As measured, CsCoO2 (Cmce) has a Néel temperature of 423.7 K (by muon-spin relaxation).
Q: What does r2SCAN linear response, Monte Carlo give for CsCoO₂ (space group I-42d)?
A: The linear-response Néel temperature T_N is 540 K.

Task: estimate the r2SCAN linear response, Monte Carlo result for BaFe2OSe2 (space group Pmmn) (transition: Néel).
Answer: linear-response Néel temperature T_N 300 K

As measured, LaCrO3 (Pnma) has a Néel temperature of 295 K.
Q: What does r2SCAN linear response, Monte Carlo give for LaCrO₃ (space group R-3c)?
A: The linear-response Néel temperature T_N is 231 K.